trigonal ThLi2P2 (#164), at T = 300 K
functional: DFT (r2SCAN)
cubic forces at classical thermal displacements percent of harmonic: 18
four phonon percent of heat carrying phonons scattering: 4
tunnelling percent of conductivity: 2

Ag2Te (P212121)
functional: PET-OMAD-S (machine-learned potential)
shear modulus (Hill average): 16.34 GPa
Young's modulus (Hill average): 45.10 GPa
Poisson's ratio (Hill average): 0.380
longitudinal speed of sound in a polycrystal: 3.136 km/s
transverse speed of sound in a polycrystal: 1.379 km/s
elastic Debye temperature: 165.1 K
measured: Ag2Te (α, monoclinic, P21/c): Debye temperature 150 K (80 K)

rhombohedral AcLiNI (#160)
functional: r2SCAN+rVV10
electrons per atom (filled shells, Ac 6d): 1.7
band centre from the valence band top (filled shells, Ac 6d): -1.94 eV
electrons per atom (filled shells, Ac 5f): 0.4
band centre from the valence band top (filled shells, Ac 5f): -1.78 eV
electrons per atom (filled shells, N 2p): 4.0
band centre from the valence band top (filled shells, N 2p): -0.87 eV

orthorhombic ordered Ga0.25Al0.75N (#38), uniaxially strained by -1% along [100]
functional: DFT (r2SCAN)
calculated band gap: 3.69 eV
measured: Ga0.25Al0.75N (alloy, wurtzite, P63mc): band gap 5.25 eV (film, 300 K, deep-UV photoluminescence)

trigonal TaTiGe (#157), neutral Ta vacancy (V_{Ta}), 27-site supercell, all Δμ = 0 relative to the elemental phases
functional: OFR2
remark: doubtful: it includes the strain energy of another functional's geometry
defect formation energy: 1.94 eV

monoclinic Cu2CsICl2 (#11)
functional: r2SCAN+rVV10
mean phonon frequency (Cs): 57 cm-1
mean phonon frequency (Cu): 98 cm-1
mean phonon frequency (I): 86 cm-1
mean phonon frequency (Cl): 157 cm-1

cubic AlRuVTa (#216)
functional: DFT (r2SCAN)
nearest neighbours (Ta–Ru): 2.69 Å
nearest neighbours (Ta–V): 2.69 Å
nearest neighbours (V–Al): 2.69 Å

triclinic CoP4O12 (#2)
functional: r2SCAN+U shifted to the HSE06 gap
onset of direct absorption at 1 per μm: 2.99 eV
calculated onset above band gap: 0.06 eV
onset of direct absorption at 10 per μm: 3.09 eV
direct absorption at 589 nm: 0.00 per μm
efficiency of an ideal solar cell 0.5 μm thick by direct absorption: 4.6 %